Computed values

Crystal  Space group  Case  experimental value  Method  Remark  Result
BaSrPd2  Fm-3m  -  -  r²SCAN  -  volume 27.3 Å³ per atom
Eu₃SnI₈  #1  -  -  r2SCAN+rVV10  -  calculated band gap 0.89 eV
CaMgCd₂  #225  -  -  r²SCAN  -  share of sunlight that a flat surface absorbs 26 %; plasmonic quality −ε1/ε2 at 350 nm 0.79; reflectance at 350 nm 58 %; transmittance of daylight through a film 10 nm thick 38 %; contrast of the reflectance between polarisations at 350 nm 0 points; ratio of the second-greatest to the greatest of the three principal plasma energies 1
Li₂CoMn₃O₈  #166  -  -  r2SCAN+U  -  density 4.37 g/cm³
Pb₃Zn₂F₁₀  #71  spin-unpolarized  -  r²SCAN  -  density 6.97 g/cm³; cohesive energy 3.82 eV/atom
MgBe2Ta2N4  R-3m  -  -  r2SCAN+rVV10 with independent particles and HSE06's gap  -  electronic permittivity by independent particles 9.97; spread of the onset of absorption between polarisations 0.50 eV; limiting solar efficiency of a film 500 nm thick 21.8 %; absorption coefficient at 589 nm 5.50 per μm
Ca₁₉CrS₂₀  #4  -  -  r²SCAN  -  calculated band gap 0.79 eV
B3 BeSe  -  uniaxial [111] strain of -1.5%  BeSe (F-43m): highest zone-centre phonon 501 cm⁻¹ (film, Raman scattering)  GGA-PBEsol  without LO-TO splitting  top optical phonon 523 cm⁻¹
BaOsB  #129  wavelength: 1000, thickness: 10  -  r²SCAN  -  yellowness b* -1; chroma C* 4; share of sunlight that a flat surface absorbs 66 %; transmittance of daylight through a film 10 nm thick 54 %; width of the hyperbolic range of photon energy 0.00 eV; contrast of the reflectance between polarisations at 1000 nm 12 points
La2AlRhO6  P21/c  -  -  HSE  -  calculated least direct gap 3.53 eV
NaMgAs  #129  -0.75% biaxial strain parallel to (001)  -  GGA-PBEsol  -  lowest optical phonon at the zone centre (negative if imaginary) 88.02 cm⁻¹
K2Ni2Sn(CN)4  Fmm2  -  -  r²SCAN  -  density 3.15 g/cm³; energy above competing phases 137 meV/atom; cohesive energy 5.05 eV/atom
chiolite (Na₅Al₃F₁₄)  -  -  -  HSE  -  calculated band gap 9.18 eV
LuNbO₄  #13  -  -  r2SCANh  -  volume 11.7 Å³ per atom
NbS₂  -  atomically thin sheet, bilayer, parallel stacking, S over S  -  LDA  -  density of states within about 0.2 eV of the Fermi level 0.823 states/eV per atom; binding energy of the two layers 0.163 J/m²
Gd₃Bi₃O₈Cl₂  #99  -  -  GGA-PBE  -  volume 17.6 Å³ per atom
CsTiBr₃  #194  -  -  r2SCAN+rVV10  -  net moment 0.00 μB per atom
Cd3ZnS4  P-4m2  -  -  r²SCAN  -  calculated least direct gap 1.70 eV
LiIn₂  #63  -  -  GGA-PBEsol  -  phonon-limited resistivity at 300 K along the best direction 16.13 μΩ cm; ratio of the highest to the lowest resistivity by direction 3.51; phonon-limited resistivity at 77 K by Ziman's formula 6.65 μΩ cm; rise of the phonon-limited resistivity with temperature at 300 K 0.342 % per K; Drude lifetime of the electrons at 300 K 6.8 fs; plasma energy in PBEsol 4.94 eV
Na₃Cr₂MoO₆  #12  -  -  r²SCAN  -  volume 10.5 Å³ per atom
Cu₂ZrGeS₄  #10  -  -  r²SCAN  -  density 4.56 g/cm³
Nb  Im-3m  -  bulk modulus 170.2 GPa (bcc)  r²SCAN  -  bulk modulus 176 GPa
ZnSnSb₂  #122  -  -  r²SCAN  -  volume 31.5 Å³ per atom
AcPd5P3  Cmcm  -  -  r²SCAN  -  energy of formation -0.79 eV per atom
antifluorite Li2Se  Fm-3m  -  volume 18.05 Å³/atom (diffraction)  PET-OMat-S (machine-learned potential)  -  volume 18.0 Å³ per atom
MoTiGe₂Si₂  #22  -  -  PET-MAD-S 1.6 (machine-learned potential)  -  energy of formation -0.34 eV per atom
BaAg₆O₈  #225  -  -  r²SCAN  -  net moment 0.00 μB per atom
YAg₂(100) surface  #139  film thickness 3.6 Å  -  PET-OMat-S (machine-learned potential)  -  surface energy 1.13 J/m²
La₂FeAlO₆  #123  -  -  GGA-PBE  doubtful  largest spin moment on one atom 2.053 μB
KNaGa₂H₈  #166  -  -  r2SCAN+rVV10  -  net moment 0.00 μB per atom
HfPtS₂Te₂  #6  atomically thin sheet, 1 ML  -  PBE+D3(BJ)  -  cleavage energy 0.53 J/m²
PbFe₂O₄  #1  -  -  r2SCAN+U  -  density 5.41 g/cm³; energy above competing phases 79 meV/atom